Calculated properties

monoclinic tin(II) iodide (SnI2) (C2/m) | r²SCAN+rVV10 | constant-volume heat capacity at 50 K 53.1 J/(mol K) | constant-volume heat capacity at 100 K 68.1 J/(mol K) | constant-volume heat capacity at 200 K 72.9 J/(mol K) | constant-volume heat capacity at 298 K 74.1 J/(mol K) | constant-volume heat capacity at 600 K 74.7 J/(mol K) | constant-volume heat capacity at 1000 K 74.7 J/(mol K) [experiment: heat capacity = 78.5 J/(mol K) (298 K)]
tetragonal ordered AgIn0.5Al0.5Te2 (I-4) | r²SCAN+rVV10, harmonic | edge wavenumber ratio ν_high/ν_low for the first gap in the r2SCAN lattice vibration spectrum (1 in the absence of a gap) 1.15 | zero-point vibrational energy (ZPVE) from the r2SCAN meta-GGA 22.9 meV atom⁻¹ | harmonic vibrational entropy at 298 K from r2SCAN 178.4 J/(mol K)
FeSi (R-3m) | DFT-PBEsol | mean coefficient of linear thermal expansion at T = 300 K 9.086 ×10⁻⁶ K⁻¹ | Grüneisen coefficient at a temperature of 300 K 2.058 | heat capacity C_p at 300 K 42.92 J/(mol K) | S at 298.15 K 39.04 J/(mol K) [experiment: FeSi (P213): linear thermal expansion coefficient = 15.7 10⁻⁶/K (polycrystal, 273 K, dilatometry), heat capacity = 49.2 J/(mol K) (298 K), standard entropy = 11 cal/(mol K) (298 K)]
YPd2Ga (Pnma) | DFT-r2SCAN | vibrational entropy S_vib at T = 50 K 20.4 J/(mol K) | vibrational entropy S_vib at T = 100 K 60.0 J/(mol K) | vibrational entropy S_vib at T = 200 K 118.4 J/(mol K) | vibrational entropy S_vib at T = 298 K 156.0 J/(mol K) | vibrational entropy S_vib at T = 600 K 224.4 J/(mol K) | vibrational entropy S_vib at T = 1000 K 274.8 J/(mol K)
orthorhombic Sc3Cu (Immm) | DFT-r2SCAN | energy above the ground-state hull 72 meV atom⁻¹ | cohesion energy 4.08 eV/atom | DOS(E_F) 0.92 per eV per atom | unrenormalised electronic heat capacity coefficient 8.68 mJ/(mol K²) | density ρ 3.96 g/cc
Mg5Pd6Ga (Immm) | DFT-r2SCAN | energy above the ground-state hull 0.0 meV atom⁻¹ | cohesion energy 3.72 eV/atom | DOS(E_F) 0.38 per eV per atom | unrenormalised electronic heat capacity coefficient 10.8 mJ/(mol K²) | density ρ 7.44 g/cc
cubic MnIr2Zn (Fm-3m) | DFT-r2SCAN | energy above the ground-state hull 15 meV atom⁻¹ | cohesion energy 5.08 eV/atom | DOS(E_F) 0.53 per eV per atom | unrenormalised electronic heat capacity coefficient 5.00 mJ/(mol K²) | density ρ 15.43 g/cc | formation energy E_f calculated with spin–orbit coupling (SOC) -0.325 eV/atom
tetragonal CaRu2Ge2B (P4/mmm) | DFT-r2SCAN | energy above the ground-state hull 32 meV atom⁻¹ | cohesion energy 5.26 eV/atom | DOS(E_F) 0.35 per eV per atom | unrenormalised electronic heat capacity coefficient 4.98 mJ/(mol K²) | density ρ 6.98 g/cc
tetragonal NbCo4Ge5 (P4/mmm) | PBEsol+DMFT | electronic specific heat coefficient C_el/T 33.16 mJ/(mol K²)
non-crystalline Sn0.64Ga0.2Si0.16O1.9 | r²SCAN+rVV10 (remark: a learned potential made the glass) | vibrational entropy at 300 K 2.24 k_B per atom | zero point energy E_ZP 75.0 meV atom⁻¹
antiperovskite La3SnN | r²SCAN, harmonic, at constant volume | constant-volume heat capacity at 298 K (r2SCAN, harmonic approximation) 119.0 J/(mol K)
C49 titanium disilicide (TiSi2) | PBEsol+DMFT | electronic specific heat coefficient C_el/T 1.809 mJ/(mol K²) [experiment: TiSi2 (Fddd): Sommerfeld coefficient = 3.36 mJ/(mol K²) (from 1.6 to 22 K, from the heat capacity, on a single crystal)]
rhombohedral SbSe2 (R-3m) | r²SCAN+rVV10 | energy above the ground-state hull 62 meV atom⁻¹ | cohesion energy 2.91 eV/atom | DOS(E_F) 0.63 per eV per atom | unrenormalised electronic heat capacity coefficient 4.47 mJ/(mol K²) | density ρ 5.80 g/cc | formation energy E_f calculated with spin–orbit coupling (SOC) -0.173 eV/atom
trigonal CaScRuO6 (P-31c) | DFT-r2SCAN | vibrational entropy S_vib at T = 50 K 12.6 J/(mol K) | vibrational entropy S_vib at T = 100 K 44.1 J/(mol K) | vibrational entropy S_vib at T = 200 K 115.2 J/(mol K) | vibrational entropy S_vib at T = 298 K 177.3 J/(mol K) | vibrational entropy S_vib at T = 600 K 313.2 J/(mol K) | vibrational entropy S_vib at T = 1000 K 423.0 J/(mol K)
trigonal NiPtSn2 (P-3m1) | DFT-r2SCAN | energy above the ground-state hull 0.0 meV atom⁻¹ | cohesion energy 4.65 eV/atom | DOS(E_F) 0.41 per eV per atom | unrenormalised electronic heat capacity coefficient 3.84 mJ/(mol K²) | density ρ 10.95 g/cc | formation energy E_f calculated with spin–orbit coupling (SOC) -0.416 eV/atom
Ti3In2 (R-3m), (10-11) surface, 3.9 Å film | PBEsol+DMFT | electronic specific heat coefficient C_el/T 30.980 mJ/(mol K²)